formula & symmetry & system & functional & remark & result & measured \\
\hline
AgGa$_2$MnTe$_4$ & I$\bar{4}$2m & - & PBEsol & - & N(E) within ~0.2 eV of E$_F$ 0.360 states/eV per atom; spin polarization around the Fermi energy -72.53 %; Voigt–Reuss–Hill shear modulus 10.88 GPa; isotropic Young's modulus in the Voigt–Reuss–Hill (VRH) scheme 30.00 GPa; C$_{11}$ 54.41 GPa; C$_{12}$ 32.26 GPa & - \\
Sr2Zn2O2SeS & P3m1 & - & r²SCAN & - & splitting of the top two valence bands 0.00 eV & - \\
Au$_3$IrPd$_8$Sb$_{12}$ & P$\bar{3}$1m & - & r²SCAN & - & bulk modulus B$_0$ 112 GPa & - \\
CsCuPuS$_3$ & Cmcm & - & r²SCAN+rVV10 & - & avg. Bader vol. (Cs) 35.9 Å^3; avg. Bader vol. (Cu) 13.3 Å^3; avg. Bader vol. (Pu) 18.5 Å^3; avg. Bader vol. (S) 29.1 Å^3 & - \\
CeLi$_8$O$_6$ & R$\bar{3}$ & - & r²SCAN & - & ΔE$_{hull}$ 16 meV per atom; cohesive energy of the solid 4.56 eV/atom; density 3.35 g/cm^3 & - \\
AgCuAl2Te4 & I-4 & - & r²SCAN and r²SCAN+rVV10 & signs depend on the cell's orientation & lattice contribution to the linear electro-optic coefficient r$_{41}$ 0.45 pm/V; lattice contribution to the linear electro-optic coefficient r$_{63}$ 0.23 pm/V; lattice contribution to the linear electro-optic coefficient r$_{51}$ 0.01 pm/V; lattice contribution to the linear electro-optic coefficient r$_{13}$ 0.01 pm/V & - \\
Cr5Nb2W2O18 & P42nm & - & r²SCAN+U & - & maximum on-site magnetic moment 2.48 Bohr magnetons; spontaneous magnetization 0.16 T; FM stabilisation energy against the most favourable competing order -7 meV per magnetic atom & - \\
GdRh3B & Pm-3m & - & r²SCAN & - & total magnetic moment per atom 1.27 Bohr magnetons per atom & saturation moment per atom = 1.374 μB (cubic perovskite, ceramic, 2 K, isothermal magnetisation) \\
NbO$_4$Rh & P2/c & - & r²SCAN & - & ratio of bulk to shear moduli (K/G) 3.04; longitudinal wave velocity 7.07 km s⁻¹; shear wave velocity 3.38 km s⁻¹; average sound velocity 3.80 km s⁻¹; θ$_{Debye}$ 509 K; minimum lattice thermal conductivity 1.6 W/(m·K) & - \\
As$_4$BaCoFe$_3$K & Ccc2 & double counting: fixed, bands: r2scan, kelvin: 600 & r²SCAN+DMFT at 600 K with a fixed double counting & - & minimum of the magnetic-ion character at the VBM and at the CBM (DMFT, 0 if gapless or if the gap is set by a wide band) 0.00 % & - \\
Li$_3$O$_4$Re & P2/c & - & r²SCAN & - & hole effective mass at 6 degrees from the crystallographic c direction 0.51 m0; m$_h$ at 6° to the (100) plane normal 2.6 m0; effective mass of holes in the b direction 2.8 m0 & - \\
BCsFeHO$_9$P$_2$ & P2$_1$/c & - & r²SCAN+U & - & B 2p orbital occupancy per atom 1.1; DOS-weighted average of E − E$_{VBM}$ over occupied B 2p states -6.67 eV; P 3p orbital occupancy per atom 1.1; DOS-weighted average of E − E$_{VBM}$ over occupied P 3p states -5.26 eV; O 2p orbital occupancy per atom 5.1; DOS-weighted average of E − E$_{VBM}$ over occupied O 2p states -3.03 eV & - \\